Computed values

PtGa3 (Pm-3n) (in the Ti3Pt lattice) was studied in DFT (PBEsol), where its mean distance to the closest neighbouring atom equals 2.564 Å and its ⟨d_NN⟩ (Ga site, 14-fold coordination) equals 2.895 Å.
Na4ZnPCl3 (P63/mmc) was studied in r2SCAN+rVV10, where its enthalpy of formation equals -1.6 eV per atom.
Measurements on KF (Fm-3m) find a density of 2.48 g/cm³ (cubic, 298 K). Within r2SCAN+U+rVV10, KF (Fm-3m) is found to have a density of 2.62 g/cm^3.
Experiment gives unstrained NaNCO (R3m) a volume of 13.93 Å³/atom (diffraction). NaNCO (R3m) ((0001) plane strained biaxially by -0.75%) was studied in r2SCAN meta-GGA, where its cell volume per atom equals 14 Å^3/atom.